Computed values

With r2SCAN+rVV10, we obtain for YB3O6 (C2/c) a ΔH_f of -3.01 eV/atom.

With DFT-PBEsol, we obtain for Zn4Te3Se (P-43m) a ΔH_f of -0.45 eV/atom.

With DFT-r2SCAN, we obtain for beta-TaON a ΔH_f of -2.18 eV/atom.

With DFT (LDA), we obtain for K4SbTaO6 (P3) (remark: doubtful: it includes the strain energy of another functional's geometry) a ΔH_f of -2.12 eV/atom.

With DFT-r2SCAN, we obtain for CaLiBO3 (P6_3/m) a ΔH_f of -2.84 eV/atom.

With DFT (LDA), we obtain for GeSSe (P3m1) a ΔH_f of -0.23 eV/atom.

With HSEsol, we obtain for Mg2ZnP2 (Cm) a ΔH_f of -0.61 eV/atom.

With DFT-r2SCAN, we obtain for PtNa2H2 (Fdd2) a ΔH_f of -0.30 eV/atom.

Calculations on Pd2LiTe (Fm-3m) with DFT-r2SCAN yield a ΔH_f of -0.51 eV/atom.

Calculations on GaYb2 (Pnma) with DFT-r2SCAN yield a ΔH_f of -0.48 eV/atom.

Calculations on Gd2O3 (R-3c) with DFT-PBE yield a ΔH_f of -3.41 eV/atom. In experiments on Gd2O3 (Ia-3), the formation enthalpy is -3.7666 eV/atom (298 K).

Calculations on BiLuLaO2 (Imma) with r2SCAN+rVV10 yield a ΔH_f of -2.94 eV/atom.

With DFT-HSE06, we obtain for K3TaF8 (P63mc) a ΔH_f of -3.25 eV/atom.

Calculations on AgAlTe2 (I-42d) with DFT-PBE yield a ΔH_f of -0.36 eV/atom.

With DFT-r2SCAN, we obtain for Pd3Y4La (P4/mmm) a ΔH_f of -0.64 eV/atom.

Calculations on TiNi2Zr (Fm-3m) with DFT-PBEsol yield a ΔH_f of -0.34 eV/atom.

Calculations on InTi2 (I4/mmm) with DFT-r2SCAN yield a ΔH_f of -0.21 eV/atom.

Calculations on CrTa4B3 (I4/mcm) with DFT-r2SCAN yield a ΔH_f of -0.67 eV/atom.

Calculations on TlSr (Pm-3m) with DFT-r2SCAN yield a ΔH_f of -0.52 eV/atom.

With DFT-r2SCAN, we obtain for cubic PbCsF3 a ΔH_f of -2.70 eV/atom.

Calculations on spinel ZnLi2Cl4 with r2SCAN+rVV10 yield a ΔH_f of -1.83 eV/atom.

With DFT-r2SCAN, we obtain for Ni2Y3Ge3Si (Fdd2) a ΔH_f of -0.82 eV/atom.

With DFT-r2SCAN, we obtain for gamma AlTi a ΔH_f of -0.45 eV/atom. Experiment gives it a formation enthalpy of -72.7 kJ/mol.

With rev-vdW-DF2, we obtain for Zn2OF2 (R3m) a ΔH_f of -1.91 eV/atom.

Calculations on LiK3I4 (Pm-3m) with PBE+D3(BJ) yield a ΔH_f of -1.67 eV/atom.

Calculations on KHSO4 (Pna2_1) with DFT-r2SCAN yield a ΔH_f of -1.66 eV/atom. As measured, KHSO4 (Pbca) has a formation enthalpy of -1161 kJ/mol, or -1.719 eV/atom (298 K).

With MACE-MPA-0 (machine-learned potential), we obtain for Nb2TaWC4 (P4/mmm) a ΔH_f of -0.38 eV/atom.

With r2SCAN+rVV10, we obtain for PtCo2S3 (P-4m2) a ΔH_f of -0.48 eV/atom.

Calculations on GaGd3O6 (Cmc2_1) with DFT-r2SCAN yield a ΔH_f of -3.35 eV/atom.

Calculations on RhAg3 (P-6m2) with PET-OMat-S (machine-learned potential) yield a ΔH_f of 0.13 eV/atom.

With r2SCANh, we obtain for RbCuTiTe3 (Pnna) a ΔH_f of -0.85 eV/atom.

With r2SCAN+rVV10, we obtain for PdNi2Cs2S4 (Fmmm) a ΔH_f of -0.90 eV/atom.